At the MACE-MPA-0 (machine-learned potential) level, monoclinic YCa2SrTe4 (space group P2/m) shows a lowest zone-center optical phonon frequency (negative if imaginary) of 55.76 cm^-1.

At the PBEsol level, tetragonal Cu3Zn4 (space group I4/mmm) shows a lowest zone-center optical phonon frequency (negative if imaginary) of 87.83 cm^-1.

According to r²SCAN, hexagonal TiO (space group P-62m) (biaxial ε∥ = -2.4%, (10-10) plane) has a lowest zone-center optical phonon frequency (negative if imaginary) of 261.5 cm^-1.

According to PBEsol, Na3Ag2AuF6 (space group C2/m) has a lowest zone-center optical phonon frequency (negative if imaginary) of 29.65 cm^-1, a mean high-frequency relative permittivity of 3.505 and a n∞ (orientational average) of 1.872.

According to HISS, trigonal FeV2 (space group P-3m1) (at p = 2.5 GPa) has a lowest zone-center optical phonon frequency (negative if imaginary) of 275.6 cm^-1.

At the AM05 level, cubic Zn3Au (space group Pm-3m) (cell parameters taken from AuNi3) shows a lowest zone-center optical phonon frequency (negative if imaginary) of 140.3 cm^-1.

According to LDA, tetragonal ZnCs2F5 (space group P4/mmm) (biaxial ε∥ = -2%, (001) plane) has a lowest zone-center optical phonon frequency (negative if imaginary) of 64.93 cm^-1.

According to PBEsol, cubic ZrYF6 (space group Fm-3m) has a lowest zone-center optical phonon frequency (negative if imaginary) of 59.10 cm^-1.

According to PET-MAD-S 1.6 (machine-learned potential), tetragonal AlW (space group P4/nmm) (cell parameters taken from WSi) has a lowest zone-center optical phonon frequency (negative if imaginary) of 166.9 cm^-1.

According to PBEsol, hexagonal ZnS has a lowest zone-center optical phonon frequency (negative if imaginary) of 69.07 cm^-1, an orientation-averaged phonon thermal conductivity at 300 K of 40.91 W m-1 K-1, a κ_lat ⊥ c at 300 K of 40.19 W m-1 K-1, a lattice contribution to the c-axis thermal conductivity at 300 K of 42.35 W m-1 K-1 and an average κL at 300 K (isotopically pure) of 46.75 W m-1 K-1. When ZnS (cubic, F-43m) is measured, the thermal conductivity is 27 W/(m K) (single crystal, undoped). When ZnS (phase not stated) is measured, the thermal conductivity is 0.26 W/(cm K) (300 K). When ZnS (wurtzite, P63mc) is measured, the thermal conductivity is 27 W/(m K) (in the basal plane).

According to MEAM (force field), B2 TiCo (space group Pm-3m) (+3% biaxial strain in the (110) plane) has a lowest zone-center optical phonon frequency (negative if imaginary) of 275.8 cm^-1.

At the HSE06 level, orthorhombic MoBiN3 (space group Cmcm) shows a lowest zone-center optical phonon frequency (negative if imaginary) of -36.60 cm^-1.

According to HSE06, monoclinic AlSc2N3 (space group C2/m) ([010], [100] shear strain component = +0.75%) has a lowest zone-center optical phonon frequency (negative if imaginary) of 110.3 cm^-1.

At the r²SCAN level, trigonal Zr2Se (space group P-3m1) (cell parameters taken from Zr2S) shows a lowest zone-center optical phonon frequency (negative if imaginary) of 152.2 cm^-1.

At the r²SCAN+D3(BJ) level, 4H-SnS2 shows a lowest zone-center optical phonon frequency (negative if imaginary) of 26.38 cm^-1, an orientation-averaged phonon thermal conductivity at 300 K of 10.89 W m-1 K-1, a κ_lat ⊥ c at 300 K of 15.35 W m-1 K-1, a lattice contribution to the c-axis thermal conductivity at 300 K of 1.966 W m-1 K-1 and an average κL at 300 K (isotopically pure) of 11.13 W m-1 K-1. As measured, SnS2 (P-3m1) has a thermal conductivity of 3.45 W/(m K) (nanostructure, 16 nm, in the basal plane, 295 K, microfabricated thermoelectric measurement platform).

At the MACE-MPA-0 (machine-learned potential) level, rhombohedral TaSrSb2 (space group R-3m) shows a lowest zone-center optical phonon frequency (negative if imaginary) of 83.25 cm^-1.

According to MACE-MPA-0 (machine-learned potential), SrPbO2 (space group P-3m1) has a lowest zone-center optical phonon frequency (negative if imaginary) of 37.79 cm^-1.

According to PET-OMat-S+D3(BJ) (machine-learned potential), rhombohedral Sb2S2Se (space group R-3m) has a lowest zone-center optical phonon frequency (negative if imaginary) of 55.59 cm^-1.

According to PET-OMat-S (machine-learned potential), tetragonal CuCo2Ti3 (space group P4/mmm) ((001) biaxial strain, ε∥ = +3%, ε⊥ = 0) has a lowest zone-center optical phonon frequency (negative if imaginary) of 73.80 cm^-1.

At the PBEsol level, tetragonal MgTl2SiS4 (space group I-42m) shows a lowest zone-center optical phonon frequency (negative if imaginary) of 12.08 cm^-1.

At the PBEsol level, monoclinic Li3H3I2ClBr3 (space group Cm) shows a lowest zone-center optical phonon frequency (negative if imaginary) of 26.54 cm^-1, a mean high-frequency relative permittivity of 3.237 and a n∞ (orientational average) of 1.799.

According to PBEsol, tetragonal Ir2RuTi (space group P4/mmm) has a lowest zone-center optical phonon frequency (negative if imaginary) of 121.4 cm^-1.

At the r²SCAN level, orthorhombic AlAu5 (space group Cmmm) shows a lowest zone-center optical phonon frequency (negative if imaginary) of 43.03 cm^-1.

At the PET-OMAD-S (machine-learned potential) level, trigonal Ag2Cu2CaBa (space group P-3m1) shows a lowest zone-center optical phonon frequency (negative if imaginary) of 60.68 cm^-1.

According to SevenNet-0+D3(BJ) (machine-learned potential), rhombohedral BaLi4As2 (space group R-3m) has a lowest zone-center optical phonon frequency (negative if imaginary) of 74.78 cm^-1.

According to r²SCAN, orthorhombic PtScMg (space group Cmcm) (biaxial ε∥ = -4.5%, (001) plane) has a lowest zone-center optical phonon frequency (negative if imaginary) of 54.54 cm^-1.

At the PBEsol level, rhombohedral ScYO2 (space group R-3m) (at p = 12 GPa) shows a lowest zone-center optical phonon frequency (negative if imaginary) of 134.2 cm^-1.

At the r²SCAN level, trigonal Cr6S (space group P-31m) (remark: doubtful) shows a lowest zone-center optical phonon frequency (negative if imaginary) of -53.68 cm^-1.

At the HSE06 level, orthorhombic SnTa5 (space group Cmmm) shows a lowest zone-center optical phonon frequency (negative if imaginary) of 69.32 cm^-1.

According to PET-OMat-S (machine-learned potential), tetragonal NiCuNbTa (space group P4mm) has a lowest zone-center optical phonon frequency (negative if imaginary) of 117.9 cm^-1.

At the r²SCAN level, tetragonal CuAu3 (space group I4/mmm) ((100) biaxial strain, ε∥ = +2.4%, ε⊥ = 0) shows a lowest zone-center optical phonon frequency (negative if imaginary) of 57.35 cm^-1.

At the r²SCAN level, tetragonal Pd2Ta3 (space group I4/mmm) (biaxial ε∥ = +1%, (001) plane) shows a lowest zone-center optical phonon frequency (negative if imaginary) of 98.19 cm^-1.